Compound & Method & Formation enthalpy [eV per atom] & observed \\
\hline
NaCl-type NaBr & r2SCAN+rVV10 & -1.80 & formation enthalpy -361 kJ/mol (compiled standard enthalpy) \\